formula	symmetry	system	measured	method	theoretical bandgap [eV]
RhI3	C2/m	-	optical gap = 1.2 eV (powder)	hybrid DFT (HSE06)	1.90
sodium zirconium manganese hydride NaZrMnH$_{6}$	P6$_{3}$mc	-	-	DD-r2SCANH with spin-orbit coupling	2.29
rock-salt lithium chloride	-	-	band gap = 9.4 eV (NaCl structure)	GW (G0W0 from PBEsol)	9.08
YBi$_{2}$O$_{4}$F	P4/mmm	-	-	HSE06@PBE	2.31
antifluorite sodium selenide	-	-	-	hybrid DFT (HSE06)	3.03
fcc copper	-	+0.8% biaxial strain in the (001) plane	unstrained Cu (Fm-3m): band gap = 0 eV (a metal, no gap)	DFT (PBEsol)	0.00
sodium barium titanium oxide Na$_{2}$BaTiO$_{4}$	I$\bar{4}$2m	-	-	hybrid DFT (HSE06)	5.72
bromine monochloride	Cmcm	-	-	r2SCAN+rVV10	1.95
sodium magnesium arsenide NaMgAs	P4/nmm	-1% biaxial strain in the (001) plane	-	TASK	2.98
thallium zinc chloride TlZnCl$_{3}$	P6$_{3}$/mmc	-	-	hybrid DFT (HSE06)	4.57
AlO(OH)	P63mc	-	-	hybrid DFT (HSE06)	7.87
omega-titanium	-	+1% uniaxial strain along [1-100]	unstrained Ti (P63/mmc): band gap = 0 eV (a metal, no gap)	DFT (PBEsol)	0.00
zinc cadmium selenocyanate	P1	-	-	hybrid DFT (HSE06)	4.26
PbSbO$_{2}$I	Cmcm	-	PbSbO2I (alloy, I4/mmm): band gap = 2.48 eV (UV/Vis diffuse reflectance)	hybrid DFT (HSE06)	2.48
chalcopyrite copper gallium sulfide	-	-	band gap = 2.4 eV (chalcopyrite)	hybrid DFT (HSE06)	2.15
zinc-blende gallium phosphide	F$\bar{4}$3m	-2.25% biaxial strain in the (001) plane	unstrained GaP (zinc blende, F-43m): band gap = 2.26 eV (indirect)	DFT (PBE)	1.44